First-principles data

formula; space group; system; method; remark; result; expt.
galena (lead sulphide); Fm-3m; -; GW (G0W0@PBEsol); -; calculated electronic band gap 0.61 eV; band gap 0.41 eV (direct)
HBO2; P32; -; r2SCAN+rVV10; -; "theoretical density 2.74 g/cm^3; cohesive energy E_c 5.55 eV/atom"; HBO2 (cubic, P-43n): density 2.487 g/cm³ (single crystal)
potassium magnesium hydride; Pm-3m; -1.5% axial strain in the [111] direction; DFT-PBEsol; -; "a 3.954 Å; theoretical density 1.785 g/cm^3; mean NN distance 2.137 Å; minimum distance from Mg to its nearest neighbors 1.977 Å; maximum first-shell bond length around magnesium 1.977 Å; avg. transverse strain ε_T 0.185 %"; unstrained KMgH3 (cubic perovskite, Pm-3m): a = 4.025 Å (298 K, XRD)
LaMgNSe; P3m1; -; DFT-r2SCAN; -; magnetization M 0.00 Bohr magnetons per atom; -
thallium(I) dichromate; P-1; -; r2SCAN+rVV10; -; volume per atom 15.9 Å^3/atom; volume 16.72 Å³/atom (diffraction)
AlMg2O6Ta; R3; -; DFT-PBE; -; "theoretical density 5.57 g/cm^3; decomposition energy ΔE_d (compound minus competing phases) 36 meV atom⁻¹; cohesive energy E_c 6.17 eV/atom"; -
MgO2Zn; P-6m2; -3% equibiaxial strain in (0001); DFT-PBEsol; -; electron band mass 0.25 m_0; -
elemental bismuth-I; -; -; DFT-PBEsol; doubtful; DOS within ~0.2 eV of E_F 0.066 states/eV per atom; -